| Compound | Space group | observed | Theory | Bulk modulus B [GPa] |
|---|---|---|---|---|
| monoclinic ordered SbSeBr0.5Cl0.5 | Cm | - | PET-OMat-S+D3(BJ) (machine-learned potential) | 22 |
| rhombohedral antimony selenide | - | Sb2Se3 (Pnma): bulk modulus 32.7 GPa (powder, pressure-volume equation of state) | r2SCAN+rVV10 | 36 |
| tetragonal LiLa2AuO2Se2 | P-4m2 | - | DFT (PBEsol) | 75 |
| cubic NiCr2O4 (nickel chromite) | Fd-3m | NiCr2O4 (I41/amd): bulk modulus 183 GPa (powder, 300 K, synchrotron XRD in helium-loaded diamond-anvil cell) | r2SCAN+U | 192 |
| triclinic SrZnCo(PO4)2 | P-1 | - | r2SCAN+U | 89 |
| tetragonal Cr2MnRu | P4mm | - | r2SCAN meta-GGA | 135 |
| cubic Ho4RhCd | F-43m | - | r2SCAN meta-GGA | 64 |
| TiMoN2 | P63/mmc | - | r2SCAN meta-GGA | 323 |
| tetragonal GdPt2Si2 | P4/nmm | - | r2SCAN meta-GGA | 164 |
| tetragonal NbNi4P2 | P42/mnm | - | r2SCAN meta-GGA | 230 |
| hexagonal Y2AgCuO4 | P-6m2 | - | r2SCAN meta-GGA | 121 |
| orthorhombic Rh6CuAl5 | Cmmm | - | r2SCAN meta-GGA | 215 |
| LiRuO3 | R-3 | - | r2SCAN meta-GGA | 84 |
| orthorhombic CeRh2Si | Cmcm | - | r2SCAN meta-GGA | 135 |
| cubic YPd4Au3O12 | Im-3 | - | r2SCAN meta-GGA | 207 |
| trigonal ordered Na0.5Li0.5Te3 | P3m1 | - | r2SCAN+rVV10 | 45 |